As measured, MgO (face-centred cubic, Fm-3m, Z = 4) is found to have a cell volume V of 74 Å³.
SiO2 (C2/m, 72 atoms per cell, 298 K, diffraction) was studied experimentally, and its cell volume V equals 1330 Å³.
Ti2CCl2 (P-3m1, Z = 1, powder XRD) was studied experimentally, and its cell volume V equals 78 Å³.
As measured, SrAl2O4 (P6322, 14 atoms per cell) is found to have a cell volume V of 192 Å³.
As measured, Cs2TeBr6 (cubic, Fm-3m, Z = 4) is found to have a cell volume V of 1300 Å³.
C16H16CuN2O10 (P-1, Z = 1, 296 K, diffraction) was studied experimentally, and its cell volume V equals 457 Å³.
Ag2P2H2O7 (Fddd, 208 atoms per cell, diffraction) was studied experimentally, and its cell volume V equals 2420 Å³.
SrMnO3 (P63/mmc, Z = 4, diffraction) was studied experimentally, and its cell volume V equals 233 Å³.
As measured, Ti3Al (α2, P63/mmc, Z = 2, polycrystal, Cr-containing alloy after electromagnetic levitation melting, residual oxygen, X-ray diffraction) is found to have a cell volume V of 132 Å³.
Bi8Se7 (P-3m1, Z = 3, powder X-ray diffraction) was studied experimentally, and its cell volume V equals 1320 Å³.
As measured, TlBa2CaCu2O7 (tetragonal, P4/mmm, 13 atoms per cell) is found to have a cell volume V of 189 Å³.
UPS (ZrSiS type, P4/nmm, Z = 2) was studied experimentally, and its cell volume V equals 116 Å³.
As measured, CuFe2Ge2 (orthorhombic Pmma, Pmma, 10 atoms per cell, 300 K, powder XRD Rietveld refinement) is found to have a cell volume V of 134 Å³.
YTaN2O (alloy, Pnma, 20 atoms per cell, powder X-ray diffraction) was studied experimentally, and its cell volume V equals 247 Å³.
As measured, Cu7As6Se13 (R3, hexagonal axes, 78 atoms per cell, diffraction) is found to have a cell volume V of 1640 Å³.
Pr2O3 (cubic D5_3, Ia-3, 80 atoms per cell) was studied experimentally, and its cell volume V equals 1380 Å³.
As3Rh (Im-3, Z = 8, diffraction) was studied experimentally, and its cell volume V equals 604 Å³.